Calculated properties

Sc12Co5Sn [Immm] | r2SCAN | saturation magnetic polarisation Js: 0.014 T | degree of spin polarisation at the Fermi energy: 28 %
RbSb₂(PO₄)(SO₄)₂ [P1̄, no. 2], hole carriers | HSE06 + spin-orbit coupling | maximum PF/τ at room temperature: 10 ×10¹⁰ W/(m K² s) | maximum PF/τ at 600 K: 12 ×10¹⁰ W/(m K² s) | maximum PF/τ at 900 K: 14 ×10¹⁰ W/(m K² s)
Fe₂Co₂Pd₃ [R3m, no. 160], biaxially strained by +0.8% in the (0001) plane | HSE06 | theoretical VBM–CBM gap: 0.0 eV
silicon(IV) oxide (SiO₂) [P1, no. 1], uniaxial [100] strain of +2%, laterally clamped | HSE06 | theoretical minimum vertical band gap: 7.495 eV | total energy per atom referenced to zero strain: 2.640 meV per atom | uniaxial stress σ (positive in tension): 2.783 GPa [measured: unstrained SiO2 (P42/mnm): optical gap = 8.75 eV (single crystal, 290 K, optical absorption threshold)]
TiP-type molybdenum monocarbide | MS2 | G_iso: 134 GPa | E_iso: 357 GPa | polycrystalline Poisson's ratio ν: 0.332 | stiffness matrix element C11: 523 GPa | stiffness matrix element C12: 180 GPa | stiffness matrix element C13: 332 GPa [measured: MoC (hexagonal): Poisson's ratio = 0.204]
film of yttrium orthovanadate (110) on manganese phosphorus trisulfide (001) | r2SCAN+rVV10 | work of separation (WoS): 0.25 J/m² | shortest interatomic distance across the interface: 3.13 Å | interface dipole: 0.05 eV
Ac₄Cu₄O₄SeS₃ [I4mm, no. 107] | MACE-MPA-0 (machine-learned potential) | volume: 19 Å³/atom
Cs3Ba2PaTe6 [C2/m] | r2SCAN+rVV10 | volume: 45 Å³/atom
GaTa4Se8 [F-43m] | r2SCAN (remark: has imaginary modes) | lowest phonon frequency ω_min (imaginary shown as negative): -89 cm⁻¹ | max. phonon frequency: 284 cm⁻¹
chalcopyrite BeGeN₂ | r2SCAN | volume: 9 Å³/atom
Mg₃Ni₄Sn₂ [P3̄m1, no. 164] | r2SCAN | Bader partial charge averaged over Mg sites: 1.57 e | Bader partial charge averaged over Ni sites: -0.98 e | Bader partial charge averaged over Sn sites: -0.39 e
Ba2Mg2As2O [P63/mmc] | r2SCAN+rVV10 | bulk elastic modulus: 54 GPa
molybdenum sulfoselenide (MoSeS) [P6̄m2, no. 187], F-for-S substitution | r2SCAN+rVV10 with HSE06 band edges | unpaired-electron count n_unp at a net charge of +1: 0.00 | unpaired-electron count n_unp at a net charge of 0: 1
MoP₂O₇ [C2, no. 5] | r2SCAN+U | effective mass of electrons: 4.50 m_e
VSnS₄ [P2/c, no. 13], ultrathin sheet, 1-layer slab | HISS (remark: doubtful: this k-mesh is coarse for a metal) | surface electron affinity (EA): 5.7 eV
D022 TaNi3 [I4/mmm], -3.6% biaxial strain in the (001) plane | r2SCAN+SOC | volume: 12 Å³/atom [measured: unstrained TaNi3 (I4/mmm): volume = 12.26 Å³/atom (diffraction)]
Ga₄Sb₃As [P4̄3m, no. 215], Sb antisite on the Ga site, in the growth limit that most favours this defect | r2SCAN+rVV10 with HSE06 band edges (remark: further charges may be stable) | formation energy (EF = Eg/2): 1.44 eV
lanarkite-type lead oxymolybdate | r2SCAN shifted to the HSE06 gap | long-wavelength refractive index: 2.14 | high-frequency dielectric constant ε∞: 4.59 | refractive index at 589 nm: 2.21 | long-wavelength Δn: 0.089 | optical anisotropy Δn (589 nm): 0.102 | V-number: 22 [measured: refractive index = 2.226 (mean index)]
Ag2BiAsO6 [C2] | HISS | volume: 14 Å³/atom
CsKTcO₄ [P2₁/m, no. 11] | r2SCAN | 300 K effective density of valence-band states NV: 7.5e+20 per cm³ | E(VB) − E(VB−1) in the spin channel of the valence-band maximum: 0.00 eV
SrLuIO₆ [P3̄1c, no. 163] | r2SCAN | modulus of the lutetium nuclear quadrupole coupling e²Qq/h: 1976 MHz | maximum lutetium nuclear quadrupole resonance (NQR) frequency: 423 MHz | principal EFG component Vzz at the I site: 0.93 ×10²¹ V/m² | iodine electric field gradient (EFG) asymmetry parameter: 0.00 | modulus of the iodine nuclear quadrupole coupling e²Qq/h: 15.4 MHz | maximum iodine nuclear quadrupole resonance (NQR) frequency: 4.63 MHz
AlB2-type yttrium diboride, Sb-for-Y substitution, 1-in-18 replacement | MS1 (remark: doubtful: it includes the strain energy of another functional's geometry) | substitution energy E_sub: 2.7 eV
ScZr₂N [Cmmm, no. 65] | r2SCAN | λep: 0.479 | electron mean free path λ (300 K): 4.707 nm
C₄H₁₀Cl₄MoO₂ [Cc, no. 9] | r2SCAN+rVV10 | H–C nearest-neighbor distance: 1.09 Å | C–O nearest-neighbor distance: 1.44 Å | Mo–O nearest-neighbor distance: 2.17 Å | Mo–Cl nearest-neighbor distance: 2.31 Å